Computed values

When Fm-3m rubidium telluride (111) on a P4/mbm potassium tetrafluoroaluminate (001) substrate is calculated with r²SCAN+rVV10, the separation work is 0.382 J/m², the shortest interfacial contact distance is 2.75 Å and the interface dipole is 1.66 eV.

When SrYO2 [P2/m] is calculated with DFT-r2SCAN, the largest atomic magnetic moment is 0.05 Bohr magnetons, the net magnetization is 0.05 T and the magnitude of the spin polarisation of the Fermi-level density of states is 44 %.

When Cd2YPt [Cmcm] is calculated with DFT-r2SCAN, the V/N is 21.7 Å3/atom.

In experiments on B2O3 (amorphous), the optical gap is 7.2 eV (UV absorption edge). We ran DFT-HSE06 on boron trioxide [R3] and found that its computed energy band gap is 8.21 eV.

We ran DFT-r2SCAN on RhCuZn2 [I4/mmm] and found that its reflectivity at 450 nm is 47 %, its reflectivity at 550 nm is 55 %, its reflectivity at 633 nm is 62 % and its reflectivity at 650 nm is 62 %.

When TiMnPd2 [I4/mmm] is calculated with DFT-r2SCAN, the G is 66.5 GPa, the Young modulus is 175 GPa, the transverse contraction ratio is 0.31, the density is 8.72 g/cc, the B is 154 GPa and the Ranganathan–Ostoja-Starzewski anisotropy index is 1.0.

When LaAg2Sn2 [C2/m] is calculated with DFT-r2SCAN, the V/N is 24.6 Å3/atom.

We ran DFT-r2SCAN on potassium neodymium tungstate [C2/m] and found that its conduction-band Fröhlich electron–phonon coupling constant is 4.19, its stabilisation energy of the electron polaron is 261 meV, its electron-polaron mass m_pol is 6.1 mₑ, its hole Fröhlich parameter αh is 5.88 and its averaged LO-phonon energy ELO is 59 meV.

We ran DFT-r2SCAN on TiW [P21/m] and found that its highest phonon frequency ω_max is 285 cm^-1, its average phonon frequency ⟨ω⟩ is 172 cm^-1, its Debye temperature from the mean lattice vibrational frequency is 330 K, its maximum phonon gap width Δω_max is 0 cm^-1, its zero-point energy is 32.0 meV atom⁻¹ and its gravimetric heat capacity at constant volume (298 K) is 0.202 kJ/(kg K).

We ran DFT-r2SCAN on YZrO3 [C2] and found that its G is 80.7 GPa, its Young modulus is 209 GPa, its transverse contraction ratio is 0.29, its density is 5.48 g/cc, its B is 168 GPa and its Ranganathan–Ostoja-Starzewski anisotropy index is 0.02.

Experiment gives MnTe (zincblende, F-43m) a band gap of 3.18 eV (film, 10 K). When manganese telluride [F-43m] is calculated with DFT-HSE06, the computed energy band gap is 2.79 eV.

When WPd9Zn2 [P4/mmm] is calculated with DFT-r2SCAN, the avg. Im ε_inter for λ from 800 to 2500 nm is 50.

We ran r²SCAN + spin-orbit coupling on electrons in AgAlS2 [P3m1] and found that its maximum S²σ/τ at 300 K is 21 ×10¹⁰ W/(m K² s), its maximum S²σ/τ at 600 K is 52 ×10¹⁰ W/(m K² s) and its maximum S²σ/τ at 900 K is 83 ×10¹⁰ W/(m K² s).

We ran HSE06 + spin-orbit coupling on holes in CuAlGeS4 [I-4] and found that its thermopower S with 1e+18 carriers/cm³ at 300 K is 673 uV/K, its thermopower S with 1e+19 carriers/cm³ at 300 K is 476 uV/K, its thermopower S with 1e+20 carriers/cm³ at 300 K is 289 uV/K and its thermopower S with 1e+21 carriers/cm³ at 300 K is 139 uV/K.

We ran DFT-r2SCAN on SrCu2Al3 [Cmcm] and found that its orbital-resolved DOS at EF for Sr 4d (eV⁻¹ per Sr atom) is 0.31, its orbital-resolved DOS at EF for Cu 3d (eV⁻¹ per Cu atom) is 0.052 and its orbital-resolved DOS at EF for Al 3p (eV⁻¹ per Al atom) is 0.19.

We ran DFT-r2SCAN on Fe2Be15Al2 [R-3m] and found that its V/N is 8.6 Å3/atom.

When Pb2Si7C [R3m] is calculated with revTPSS, the density of states N(E) averaged over approximately EF ± 0.2 eV is 0.137 states/eV per atom.

When the (0 0 1) RuInO4 surface [P2/c] (7.8 Å film) is calculated with DFT-PBEsol (remark: not the ground state; doubtful), the vacuum work function is 5.52 eV.

When SrBiO3 [C2/m] is calculated with DFT-HSE06, the computed direct gap Eg^dir is 1.92 eV.

We ran DFT-r2SCAN on Sc8PtZn2 [C2/m] and found that its bulk modulus K is 73 GPa.

When CaP4 [P21/c] is calculated with DFT-r2SCAN, the CBM effective mass is 0.82 mₑ.

When HgBeTe2 [Pmc21] is calculated with r²SCAN+rVV10 shifted to the HSE06 gap, the refractive index n (λ → ∞) is 2.97, the electronic dielectric constant is 8.84, the optical constant n at 589 nm is 3.54, the optical birefringence (λ → ∞) is 0.129, the optical birefringence at 589 nm is 0.070 and the energy at which direct absorption first reaches 1 per micrometre is 1.73 eV.

When InTiF6 [P-1] is calculated with r²SCAN+U (remark: without LO-TO splitting), the ω_max(Γ) is 610 cm^-1.

We ran HSE06 + spin-orbit coupling on free carriers (electrons) in La3WN5 [I4/mcm] and found that its thermopower S with 1e+18 carriers/cm³ at 900 K is -756 uV/K, its thermopower S with 1e+19 carriers/cm³ at 900 K is -560 uV/K, its thermopower S with 1e+20 carriers/cm³ at 900 K is -362 uV/K and its thermopower S with 1e+21 carriers/cm³ at 900 K is -165 uV/K.

We ran DFT-r2SCAN on Y4Ni3Ga [Pmm2] and found that its formation enthalpy is -0.47 eV/atom.

When Sr2IrNi [R3m] is calculated with DFT-PBEsol, the density of states N(E) averaged over approximately EF ± 0.4 eV is 1.178 states/eV per atom.

We ran HISS+SOC on Nb2Al3 [P4/m] and found that its density of states N(E) averaged over approximately EF ± 0.2 eV is 0.347 states/eV per atom.

We ran DFT-r2SCAN on Bi3SbV4O16 [P2] (-1.6% biaxial strain in the (100) plane) and found that its longest V bond length in the first coordination shell is 1.805 Å and its out-of-plane strain ε⊥ for the (100) orientation is 1.236 %.

Measurements on Ba(IO3)2·H2O (C2/c) find b = 7.981 Å (single crystal, 295 K, single-crystal X-ray diffraction, on the paper's own axes). We ran PBE+D3 on Ba(IO3)2·H2O [C2/c] and found that its a-axis length is 13.282 Å, its length of lattice vector b is 8.031 Å, its c lattice constant is 9.002 Å and its beta is 131.25 °.

As measured, SmCd (Pm-3m) has a volume of 27.44 Å³/atom (diffraction). We ran DFT-r2SCAN on CsCl-type SmCd [Pm-3m] and found that its V/N is 27.3 Å3/atom.

When Hf2TiO6 [C2/c] is calculated with DFT-r2SCAN, the bulk modulus K is 111 GPa.

When FePtBr6 [C2/c] is calculated with r²SCAN+U+rVV10, the E above hull is 0.0 meV atom⁻¹, the density is 5.58 g/cc and the DFT+SOC formation energy is -0.549 eV/atom.